Calculated properties

We ran r2SCAN+rVV10 shifted to the HSE06 gap on YCuSnTe$_{2}$Se [No. 63] and found that its refractive index at long wavelengths is 3.70, its electronic permittivity is 13.7, its refractive index at 589 nm is 5.21, its birefringence at long wavelengths is 0.064, its birefringence at 589 nm is 0.459 and its onset of direct absorption at 1 per μm is 1.92 eV.
We ran r2SCAN+rVV10 on IrWTe$_{4}$ [No. 8] and found that its mean Bader charge (Ir) is -0.45 e, its mean Bader charge (W) is 0.88 e and its mean Bader charge (Te) is -0.11 e.
When Y$_{7}$Ir$_{3}$ [No. 186] is calculated with DFT (r2SCAN), the colour CIELAB (L*) is 74, the colour CIELAB (a*) is 6, the colour CIELAB (b*) is -2 and the colour CIELAB (C*) is 6.
We ran DFT (r2SCAN) on Ta$_{4}$NbSn [No. 12] and found that its reflectance (450 nm) is 52 %, its reflectance (550 nm) is 55 %, its reflectance (633 nm) is 55 % and its reflectance (650 nm) is 56 %.
We ran DFT (r2SCAN) on NiSnTe [Pca21] and found that its field gradient Vzz (Ni) is -2.20 ×10²¹ V/m², its field gradient's asymmetry (Ni) is 0.18, its quadrupole coupling size (Ni) is 8.60 MHz, its highest NQR line (Ni) is 4.32 MHz, its field gradient Vzz (Sn) is 16.5 ×10²¹ V/m² and its field gradient's asymmetry (Sn) is 0.38.
We ran r2SCAN+rVV10 on a tetragonal Fe$_{2}$B(101)/cubic ZrC(100) stack and found that its work of separation is 3.38 J/m², its shortest distance across is 1.68 Å and its contact potential is 0.105 eV.
When a N atom occupying an O lattice site (N$_\text{O}$) in orthorhombic BiB$_{3}$O$_{6}$ (site 4a at 0.02 0.87 0.73, in the growth that favours it most) is calculated with r2SCAN with HSE06 band edges, the formation energy with Fermi level in mid gap is 1.85 eV.
When Ag$_{3}$AsSe$_{3}$ [No. 15] is calculated with DFT (r2SCAN), the mean electron mass is 0.88 electron masses.
We ran DFT (r2SCAN) on Zr$_{12}$TiIn$_{3}$ [No. 123] and found that its bulk modulus is 99 GPa.
When a film of Au(111) on rock salt-structured BaO(001) is calculated with r2SCAN+rVV10 (remark: this method failed a lab check: a work of adhesion's change between two substrates), the work of separation is 0.800 J/m², the work of adhesion (at most twice the metal's surface energy) is 0.801 J/m² and the contact angle is 110 degrees.
When holes in cubic BaBiO3 [Fm-3m] is calculated with r2SCAN + spin-orbit coupling (remark: The undoped crystal's own electrons and holes change the coefficient by 10 μV/K or more up to 10²⁰ per cm³ at 300 K, up to 10²¹ at 600 K and up to 10²¹ at 900 K, and the second set's often at heavier doping and lower temperature too. Those values, of which some even have their sign reversed, hang on the overlap, and on giving electrons and holes the same relaxation time. r2SCAN can close a real gap. HSE06 gives these bands a gap of 0.26 eV), the highest power factor over relaxation time (300 K) is 26 ×10¹⁰ W/(m K² s), the highest power factor over relaxation time (600 K) is 44 ×10¹⁰ W/(m K² s) and the highest power factor over relaxation time (900 K) is 54 ×10¹⁰ W/(m K² s).
We ran rev-vdW-DF2 on α-ZrCr$_{2}$ and found that its bulk modulus is 187 GPa. When it is measured, the bulk modulus is 162 GPa (C15).
We ran DFT (r2SCAN) on Rh$_{2}$Sn$_{3}$ [No. 194] and found that its shear modulus is 45 GPa and its Young's modulus is 121 GPa.
When Tl2RhCl6 [R-3] is calculated with r2SCAN+rVV10, the resistivity times mean free path along worst axis is 48.5 ×10⁻¹⁶ Ω m² and the spin polarisation of current is -86 %.
We ran DFT (r2SCAN) on WNiP [P-62m] and found that its nearest neighbours (Ni–P) is 2.20 Å and its nearest neighbours (W–P) is 2.40 Å.
When HfRh2Ni [P4/mmm] is calculated with HSE12, the lowest optical phonon at the zone centre (negative if imaginary) is 140.2 cm⁻¹.
We ran DFT (r2SCAN) on Ca$_{4}$MgAl$_{2}$ [No. 166] and found that its volume is 30.4 Å³ per atom.
We ran DFT (LDA) on Sc2AgGa2 [P4/mbm] (remark: doubtful: it includes the strain energy of another functional's geometry) and found that its energy of formation is -0.57 eV per atom.
We ran r2SCAN+rVV10 with HSE06 band edges on a Se-on-Al antisite (Se$_\text{Al}$) in Ag$_{2}$Al$_{2}$TeSe$_{3}$ [No. 5] (remark: further charges may be stable) and found that its transition level above valence band (+1/0) is 0.60 eV, its transition level below conduction band (+1/0) is 1.59 eV, its transition level above valence band (0/-1) is 0.95 eV, its transition level below conduction band (0/-1) is 1.25 eV, its transition level above valence band (-1/-3) is 2.00 eV and its transition level below conduction band (-1/-3) is 0.19 eV.
When CuBiS$_{2}$ [No. 62] (-2.4% uniaxial strain along [001]) is calculated with DFT (PBEsol), the lowest optical phonon at the zone centre (negative if imaginary) is 25.53 cm⁻¹, the mean lattice thermal conductivity at 300 K is 2.639 W/(m K) and the mean lattice thermal conductivity at 300 K with a single isotope of each element is 2.643 W/(m K). When unstrained CuBiS2 (Pnma) is measured, the thermal conductivity is 0.5 W/(m K) (300 K).
When PuHBrCl [R3m] is calculated with r2SCAN+rVV10, the energy of formation is -1.72 eV per atom.
When a neutral Zn-on-Ag antisite (Zn$_\text{Ag}$) (site 2 of 3) in Sr$_{2}$Ag$_{4}$Zn$_{3}$In [No. 115] (30-atom cell, from the pure elements) is calculated with OFR2 (remark: doubtful: it includes the strain energy of another functional's geometry), the defect formation energy is 0.05 eV.
We ran DFT (r2SCAN) on the (102) surface of MnNi2 [I4/mmm] and found that its work function is 4.63 eV.
When La$_{2}$Pt$_{2}$Cu [No. 71] is calculated with DFT (r2SCAN), the states at the Fermi level per eV per atom of its element (La 5d) is 1.02, the states at the Fermi level per eV per atom of its element (La 4f) is 0.095, the states at the Fermi level per eV per atom of its element (Pt 5d) is 0.19 and the states at the Fermi level per eV per atom of its element (Cu 3d) is 0.13.